formula	symmetry	system	method	remark	result	measured
disilicon dinitride oxide	Cmc2<sub>1</sub>	Sb<sub>Si</sub> center	HSE06 hybrid DFT	-	zero phonon line (electron capture at charge 0) 3.31 eV; relaxation energy (electron capture at charge 0) 1.36 eV; mean phonon energy (electron capture at charge 0) 81 meV; lower bound on the Huang Rhys factor (electron capture at charge 0) 16.8; classical barrier to nonradiative capture (electron capture at charge 0) 0.70 eV; emission peak if radiative (electron capture at charge 0) 1.95 eV	-
CsPuO4	P21/c	-	r2SCAN meta-GGA	-	sizes of spin moments (with spin-orbit coupling, Pu) 0.90 μB	-
Au8Sn	I4/mmm	(001) surface, 4.1 Å film	HSE12	-	density of states within about 0.2 eV of the Fermi level 0.212 states/eV per atom	-
Cl<sub>9</sub>Cs<sub>3</sub>Mg<sub>2</sub>Tl	P-3m1	-	r²SCAN+rVV10	-	volume 27.9 Å³/atom	-
Br<sub>6</sub>CdInTl	P312	-	MACE-MPA-0 (machine-learned potential)	-	volume 37.2 Å³/atom	-
BaMg<sub>2</sub>O<sub>8</sub>P<sub>2</sub>	R-3	-	r2SCAN meta-GGA	-	mean on site force constant (Ba) 72 N/m; mean on site force constant (Mg) 188 N/m; mean on site force constant (P) 1016 N/m; mean on site force constant (O) 338 N/m	-
CoFeP	Pnma	-	r²SCAN+SOC	-	spin magnetisation 0.77 T	-
BaPtSi3	I4mm	-	PBEsol+SOC	-	electron phonon coupling lambda 0.46; three lowest branches share of lambda 20 %; superconducting temperature 0.96 K; superconducting temperature anisotropic 1.1 K; superconducting temperature by McMillan's formula 1.1 K; superconducting temperature by Allen and Dynes formula 1.2 K	electron–phonon coupling constant 0.5 (BaNiSn3 type, by McMillan's formula, assuming mu* = 0.13), superconducting temperature 2.25 K (on a polycrystal)
BaPdSi	P2<sub>1</sub>3	p-type conduction	r²SCAN+SOC	The undoped crystal's own electrons and holes change the coefficient by 10 μV/K or more up to 10²¹ per cm³ at 300 K, up to 10²¹ at 600 K and up to 10²¹ at 900 K, and the second set's often at heavier doping and lower temperature too. Those values hang on the overlap, and on giving electrons and holes the same relaxation time. HSE06 gives these bands no gap	highest power factor over relaxation time (300 K) 0.83 ×10¹⁰ W/(m K² s); highest power factor over relaxation time (600 K) 4.1 ×10¹⁰ W/(m K² s); highest power factor over relaxation time (900 K) 9.2 ×10¹⁰ W/(m K² s)	-
Ba<sub>2</sub>Cs<sub>3</sub>NpO<sub>6</sub>	C2/m	-	r2SCAN meta-GGA	-	effective density of valence states at 300 K 8.2e+20 per cm³; distance to the next valence band of its spin 0.50 eV; distance to the valence top of the other spin 1.95 eV	-
AlMoO<sub>6</sub>Sc<sub>2</sub>	R3	-	r²SCAN+U	-	mean on site force constant (Sc) 254 N/m; mean on site force constant (Al) 266 N/m; mean on site force constant (Mo) 384 N/m; mean on site force constant (O) 216 N/m	-
Pt<sub>5</sub>Rh<sub>6</sub>V	Cmmm	-	r2SCAN meta-GGA	-	interband ε2 (3 eV) 15; interband ε2 (5 eV) 4.9	-
KRbS<sub>2</sub>SeV	C2/m	-	HSE06 hybrid DFT	-	computed least direct gap 2.15 eV; computed band gap with spin-orbit coupling 1.99 eV	-
YbIr2	Fd-3m	-	r2SCAN meta-GGA	-	volume 17.6 Å³/atom	volume 17.37 Å³/atom (diffraction)
monolayer Sb<sub>2</sub>Te<sub>3</sub>/Bi(0001) interface	-	-	r²SCAN+rVV10	-	unrelaxed work of separation 0.316 J/m²; spacing 3.21 Å; work function of the contact 3.97 eV; change of vacuum level on adding the sheet 0.247 eV	-
La(CN2)F	Cmcm	-	r²SCAN+rVV10	-	formation energy -1.94 eV/atom	-
Fe<sub>2</sub>Hf<sub>3</sub>Rh	P4/mmm	-	r2SCAN meta-GGA	-	states at the Fermi level 0.45 per eV per atom	-
TiSi2-type Al<sub>2</sub>Ru	-	at a temperature of 600 K	r2SCAN meta-GGA	-	lattice thermal conductivity 8.5 W/(m K); isotopically pure lattice thermal conductivity 8.7 W/(m K); lattice thermal conductivity in 100 nm grains 6.7 W/(m K); lattice thermal diffusivity 3.0 mm²/s; isochoric heat capacity 2.89 MJ/(m³ K); heat capacity weighted anharmonic linewidth percent of frequency 1.6	-
Cl<sub>2</sub>Er<sub>2</sub>Ge	P-3m1	-	r²SCAN+rVV10	4f levels left out	energy above hull 0.0 meV/atom; density 6.27 g/cm³	-
4H-carborundum	P6<sub>3</sub>mc	F<sub>i</sub>–O<sub>C</sub> pair	HSE06 hybrid DFT	shallow levels aren't counted	highest stable charge 1 e; lowest stable charge 0 e	-
MgNi<sub>5</sub>Sc<sub>4</sub>	P4/mmm	-	r2SCAN meta-GGA	-	states at the Fermi level per eV per atom of its element (Sc 3d) 0.49; states at the Fermi level per eV per atom of its element (Ni 3d) 0.42	-
Sn6As2Te3Se	C2/m	-	r²SCAN+rVV10	-	volume 27.7 Å³/atom	-
Cu2OCl2	Fddd	-	r2SCAN meta-GGA	-	rms displacement at 298 K (Cu, a) 0.122 Å; rms displacement at 298 K (Cu, b) 0.106 Å; rms displacement at 298 K (Cu, c) 0.103 Å; rms displacement at 298 K (O, a) 0.119 Å; rms displacement at 298 K (O, b) 0.102 Å; rms displacement at 298 K (O, c) 0.101 Å	-
F<sub>8</sub>Hg<sub>2</sub>Rb	P-1	-	HSE06 hybrid DFT	-	sizes of the largest moments within atomic spheres (Hg) 0.18 μB; sizes of the largest moments within atomic spheres (F) 0.10 μB	-